crystal & space group & system & observed & theory & remark & result \\
\hline
Ba$_{2}$Ag$_{4}$Sn$_{3}$Pb & P$\bar{4}$m2, no. 115 & - & - & vdW-DF-cx & - & density of electronic states g(E) within roughly 0.2 eV on either side of the Fermi level 0.513 states/eV per atom \\
LaMgPdSi2 & I-4m2 & - & - & r2SCAN & - & resistivity–mean free path product along the worst axis 23.6 ×10⁻¹⁶ Ω m² \\
MoCoNi6 & Amm2 & - & - & r2SCAN & - & mean atomic volume 11 A^3/atom \\
NaScAg$_{2}$Cl$_{6}$ & R3, no. 146 & pressure: 1.5 GPa & - & PBEsol & doubtful & CBM effective mass 2.54 m_0 \\
HfIn2F8 & C2/m & - & - & r2SCAN & - & mean atomic volume 17 A^3/atom \\
ZnBeGe$_{2}$N$_{4}$ & I$\bar{4}$, no. 82 & $\mathrm{Al_{Be}}$ & - & r2SCAN with HSE06 band edges & - & (+1/0) donor level above the valence band 3.79 eV; (+1/0) donor level below the conduction band 0.04 eV \\
Ag$_{8}$Ga$_{3}$ & C2/m, no. 12 & - & - & r2SCAN & - & nearest-neighbour Ag–Ga distance 2.71 Å \\
CuAsS & P$\bar{3}$m1, no. 164 & -2.4% (10$\bar{1}$0) biaxial strain & unstrained CuAsS (Pnma): volume 19.37 Å³/atom (diffraction) & PBEsol & - & mean atomic volume 18 A^3/atom \\
Pm-3m TbMg(100) on R-3m TlBiS2(10-14) & - & - & - & r2SCAN+rVV10 & - & minimum atom–atom distance between film and substrate 2.51 Å \\
K$_{2}$PmYS$_{4}$ & P2/m, no. 10 & - & - & r2SCAN+rVV10 & - & electron effective mass m$_{n}$* (density of states) 1.2 m_0; electron effective density of states (Nc) at room temperature 3.1e+19 cm⁻³; spacing of the two lowest CBs 0.02 eV; valence-band hole effective mass 0.89 m_0; DOS effective mass m*$_{DOS}$ (holes) 1.7 m_0; effective valence band density of states (300 K) 5.5e+19 cm⁻³ \\
Co4PtNi & P6/mmm & - & - & PET-OMat-S (machine-learned potential) & - & lowest ω$_{opt}$(Γ) (< 0 if imaginary) 81.01 1/cm \\
CoMnN2 & I-42d & - & - & r2SCAN & - & bare conduction-electron plasma energy E$_{p}$ 1.85 eV; lowest plasmon energy 10.16 eV; solar-weighted absorptance of an optically thick sample 47 %; T$_{lum}$ (film thickness 10 nm) 25 %; energy width ΔE of the hyperbolic window 0.00 eV; mean interband ε″ (800–2500 nm) 31 \\
InS & P6$_{3}$/mmc, no. 194 & p-type carriers & - & r2SCAN + SOC & - & Seebeck coefficient S at T = 600 K and doping concentration 1e+18 cm⁻³ 558 μV/K; Seebeck coefficient S at T = 600 K and doping concentration 1e+19 cm⁻³ 361 μV/K; Seebeck coefficient S at T = 600 K and doping concentration 1e+20 cm⁻³ 175 μV/K \\
TlSe-type In$_{0.5}$Ga$_{0.5}$Se & - & - & - & HSE06 + SOC & - & Seebeck coefficient S$_{a}$ of the undoped material at room temperature 142 μV/K; Seebeck coefficient S$_{a}$ of the undoped material at 600 K 127 μV/K; Seebeck coefficient S$_{a}$ of the undoped material at 900 K 113 μV/K; undoped c-axis Seebeck coefficient at room temperature -264 μV/K; undoped c-axis Seebeck coefficient at 600 K -217 μV/K; undoped c-axis Seebeck coefficient at 900 K -207 μV/K \\
RbCoFeF6 & P-1 & - & - & r2SCAN+U & - & electron effective mass m$_{n}$* (density of states) 31 m_0; electron effective density of states (Nc) at room temperature 4.4e+21 cm⁻³; energy separation to the next conduction band of the same spin 0.03 eV; energy distance to the bottom of the conduction band of opposite spin 0.00 eV; valence-band hole effective mass 8.8 m_0; DOS effective mass m*$_{DOS}$ (holes) 9.2 m_0 \\
Y$_{3}$IrAg$_{2}$ & P$\bar{3}$m1, no. 164 & - & - & PET-OMat-S (machine-learned potential) & - & mean atomic volume 23 A^3/atom \\
a-Al$_{0.5}$Zr$_{0.5}$O$_{1.07}$N$_{0.46}$/GaN interface & - & - & - & r2SCAN with hybrid band edges & a learned potential made the glass; this method failed a lab check: barrier for electrons & electron barrier height 1.127 eV \\
CuSb$_{3}$(PO$_{4}$)$_{6}$ & R3, no. 146 & - & - & r2SCAN & - & formation enthalpy -1.9 eV/atom \\
Na2CeCuCl8 & P-1 & - & - & r2SCAN+U+rVV10 & - & occupied Cl 3p band center relative to the valence band maximum -1.61 eV \\
ZnTe & - & ($\mathrm{N_{Te}}$ + $\mathrm{V_{Te}}$) complex & - & HSE06 & N_Te–v_Te can rearrange into a lower defect & metastable (+1/0) donor level above the valence band 1.82 eV; metastable (+1/0) donor level below the conduction band 0.42 eV \\
C$_{7}$H$_{10}$I$_{2}$N$_{2}$OSe & P$\bar{1}$, no. 2 & - & - & r2SCAN+rVV10 & - & nearest-neighbour H–N distance 1.02 Å; nearest-neighbour C–H distance 1.08 Å; nearest-neighbour C–O distance 1.23 Å; nearest-neighbour C–N distance 1.34 Å; nearest-neighbour spacing d(C–C) 1.36 Å; nearest-neighbour C–Se distance 1.87 Å \\
Hf2ZrNiPd3As4 & Pm & - & - & r2SCAN & - & resistivity–mean free path product along the worst axis 383 ×10⁻¹⁶ Ω m² \\
Hg2Ge2AsP3 & C2 & (20-1) surface, ending in half a plane of P over Hg & - & r2SCAN & - & averaged surface energy E$_{surf}$ 0.64 J m-2; average isotropic surface stress (positive = tensile) 1.5 N/m \\
Zr4SiC2P & P-6m2 & - & - & r2SCAN & - & average QTAIM charge of Zr 1.77 e; average QTAIM charge of Si -1.24 e; average QTAIM charge of C -2.14 e; average QTAIM charge of P -1.57 e \\
LaFClI & R3m, no. 160 & -1.5% (0001) biaxial strain & - & HSE06+D3 & - & computed band gap E$_{g}$ 4.1 eV \\
Ti$_{2}$Ta$_{2}$Mo$_{3}$ & C2/m, no. 12 & - & - & r2SCAN & - & orbital-resolved DOS at E$_{F}$ for Ti 3d (eV⁻¹ per Ti atom) 1.33; orbital-resolved DOS at E$_{F}$ for Ta 5d (eV⁻¹ per Ta atom) 0.71; orbital-resolved DOS at E$_{F}$ for Mo 4d (eV⁻¹ per Mo atom) 0.74 \\
IrNi$_{3}$ & P4/mmm, no. 123 & $\mathrm{Pt_{Ir}}$, 1 of 8 replaced & - & r2SCAN+rVV10 & - & density of electronic states g(E) within roughly 0.4 eV on either side of the Fermi level 1.195 states/eV per atom; spin polarization near E$_{F}$ -43.88 %; total spin magnetic moment of the cell 22.27 μ_B; maximum local spin moment 0.852 μ_B \\
Sr$_{2}$CaAu$_{3}$Si$_{6}$ & C2/m, no. 12 & - & - & PBEsol & - & lowest ω$_{opt}$(Γ) (< 0 if imaginary) 50.86 1/cm \\
Cl$_8$I$_2$Os & C2/m, No. 12 & - & - & r2SCAN+rVV10 & - & absolute local spin moment on Os including SOC 1.44 μ_B \\
Cu2MnSiSSe3 & Cm & - & - & mBJ & - & maximum local spin moment 4.217 μ_B; median optical transition energy 5.332 eV \\
TiCr$_{5}$ & C2/m, no. 12 & -2.4% (010) biaxial strain & - & LDA (VWN) & - & computed band gap E$_{g}$ 0.0 eV \\
Ti$_{6}$Os$_{7}$Al$_{16}$ & Fm$\bar{3}$m, no. 225 & - & - & r2SCAN & - & N(E$_{F}$) including spin-orbit coupling 0.52 per eV per atom; SOC-corrected cohesive energy 5.34 eV/atom \\